formula	space group	system	experimental value	theory	remark	result
Pt4In	Imma	(001) surface, 20.8 Å film	-	HSE06	-	theoretical bandgap 0.0 eV
rhombohedral FeTi3(PO4)6	No. 146	-	-	r2SCAN+U	-	modulus of rigidity (G) 41.4 GPa; modulus of elasticity in tension 95.9 GPa; ν 0.16; theoretical density 2.77 g/cm^3; K 45.1 GPa; universal anisotropy index (5G_V/GR + KV/KR − 6) 0.90
monoclinic La3RhSn3	No. 12	-	-	HSE06	-	theoretical bandgap 0.0 eV
monoclinic C12H18BaN8O10	No. 5	-	-	r2SCAN+rVV10	without LO-TO splitting	highest-frequency Γ mode without LO–TO splitting 3491 cm^-1
hexagonal ZrMn2	No. 194	-	-	r²SCAN	-	mean phonon frequency ⟨ω⟩ for Zr atoms 155 cm^-1; mean phonon frequency ⟨ω⟩ for Mn atoms 192 cm^-1
triclinic Ga2RhC4O4Cl7	No. 2	-	-	r2SCAN+rVV10	-	occupation n_4s per Ga atom 0.9; Ga 4s-band center vs. VBM (occupied states) -8.40 eV; occupation n_4p per Ga atom 0.9; Ga 4p-band center vs. VBM (occupied states) -3.29 eV; occupation n_4d per Rh atom 8.0; Rh 4d-band center vs. VBM (occupied states) -2.43 eV
monoclinic CaAu3Sn3	No. 11	-	-	r²SCAN	-	nearest-neighbour bond length d(Au–Sn) 2.76 Å; nearest-neighbour bond length d(Ca–Au) 3.08 Å
triclinic CuMn3Cr2(PO4)6	No. 1	-	-	r2SCAN+U	-	E above hull 98 meV per atom; theoretical density 3.60 g/cm^3
Pd9AuTe2	P4/mmm	-	-	r²SCAN	-	occupation n_4d per Pd atom 9.3; normalized first moment of the occupied Pd 4d projected density of states about EF -2.61 eV; occupation n_5d per Au atom 9.7; normalized first moment of the occupied Au 5d projected density of states about EF -4.07 eV; occupation n_5s per Te atom 1.8; normalized first moment of the occupied Te 5s projected density of states about EF -12.49 eV
monoclinic Ga6SnTe10	No. 5	-	-	r2SCAN+rVV10 shifted to the HSE06 gap	-	theoretical excess of the optical onset over the energy gap 0.29 eV; lowest photon energy with direct absorption coefficient α_dir ≥ 10 μm⁻¹ 2.23 eV; direct contribution to the absorption coefficient at 589 nm 8.5 per μm; limiting efficiency of a 0.5-micrometre-thick solar cell based on the direct absorption spectrum 25.1 %
rhombohedral Ba8RhP3Cl4	No. 166	-	-	r2SCAN+rVV10	-	average QTAIM charge of Ba 1.34 e; average QTAIM charge of Rh -1.59 e; average QTAIM charge of P -1.86 e; average QTAIM charge of Cl -0.88 e
tetragonal La2YAu	No. 99	-	-	r²SCAN	-	formation enthalpy -0.4 eV per atom
2H-calcium digermanide	-	p-type conduction	-	HSE06+SOC	-	absolute Seebeck coefficient S(T = 300 K) at doping level N = 1e+18 cm⁻³ -33 μV K⁻¹; absolute Seebeck coefficient S(T = 300 K) at doping level N = 1e+19 cm⁻³ -33 μV K⁻¹; absolute Seebeck coefficient S(T = 300 K) at doping level N = 1e+20 cm⁻³ -28 μV K⁻¹
trigonal Ni2SbTe	No. 164	-	-	r2SCAN+rVV10	-	PDOS(EF) of nickel 3d orbitals per eV per atom of Ni 0.58; PDOS(EF) of antimony 5s orbitals per eV per atom of Sb 0.065; PDOS(EF) of antimony 5p orbitals per eV per atom of Sb 0.27; PDOS(EF) of tellurium 5s orbitals per eV per atom of Te 0.015; PDOS(EF) of tellurium 5p orbitals per eV per atom of Te 0.63
TaWReS6	-	two-dimensional structure	-	HISS	-	ionisation energy 6.4 eV
IrH2F6	P21/c	-	-	r2SCAN+rVV10	-	formation enthalpy -1.6 eV per atom
Ni4SnAs3	Imm2	-	-	r²SCAN	-	interband imaginary permittivity ε″ at 3 eV 11; interband imaginary permittivity ε″ at 5 eV 10
trigonal silver lanthanum molybdate (LaAgMo2O8)	No. 164	-	-	r2SCAN shifted to the HSE06 gap	-	long-wavelength refractive index 1.91; high-frequency dielectric constant ε∞ 3.66; refractive index at 589 nm 1.96; Δn (long-wavelength limit) 0.035; birefringence at 589 nm 0.029; Abbe value 28
Rh4Zn3As	P4/mmm	-	-	r²SCAN	-	D(EF) 0.25 per eV per atom
PuMn2Si2	I4/mmm	-	-	r²SCAN	-	PDOS(EF) of plutonium 6d orbitals per eV per atom of Pu 0.26; PDOS(EF) of plutonium 5f orbitals per eV per atom of Pu 0.77; PDOS(EF) of manganese 3d orbitals per eV per atom of Mn 0.32; PDOS(EF) of silicon 3p orbitals per eV per atom of Si 0.087
monoclinic Ba4Sr2Au	No. 12	-	-	r²SCAN	-	occupation n_5p per Ba atom 6.0; normalized first moment of the occupied Ba 5p projected density of states about EF -14.66 eV; occupation n_5d per Au atom 9.8; normalized first moment of the occupied Au 5d projected density of states about EF -4.96 eV
Sr3CoRuO6	R-3c	Ta substituting for Ru, 1 in 4	-	GGA-PBEsol	-	ΔE_sub -6.1 eV
monoclinic HfAsO4F	No. 12	neutral As_i, 28-atom host supercell	-	GGA-PBEsol	doubtful	theoretical maximum bandgap in the neighbourhood of the Fermi energy 1.432 eV
orthorhombic ordered In0.5Ga0.5N	No. 26	-	In0.5Ga0.5N (alloy, wurtzite, P63mc): band gap 1.75 eV (film, 295 K, optical absorption)	DD-RSH-CAM with spin-orbit coupling	-	theoretical bandgap 1.7 eV